| Formula | Symmetry | System | Method | Cell volume per atom [Å3/atom] | experiment |
|---|---|---|---|---|---|
| LaAlSi | I41md | - | DFT-r2SCAN | 23.0 | - |
| orthorhombic potassium triiodomercurate | No. 33 | - | r²SCAN+rVV10 | 40.6 | volume 46.80 Å³/atom (diffraction) |
| HfSnPt2S8 | P2/m | - | r²SCAN+rVV10 | 20.9 | - |
| NaAgCdPbO4 | I-4 | - | vdW-DF3-opt1 | 16.7 | - |
| trigonal Sc2CuGa3 | No. 156 | - | DFT-r2SCAN | 17.2 | - |
| monoclinic BaSm2Ti4O12 | No. 6 | - | BLYP | 13.1 | - |
| α-VIr | - | - | r²SCAN+SOC | 13.6 | volume 13.67 Å³/atom (diffraction) |
| orthorhombic AlBP2 | No. 31 | +2.4% [001] uniaxial strain | DFT-r2SCAN | 16.0 | - |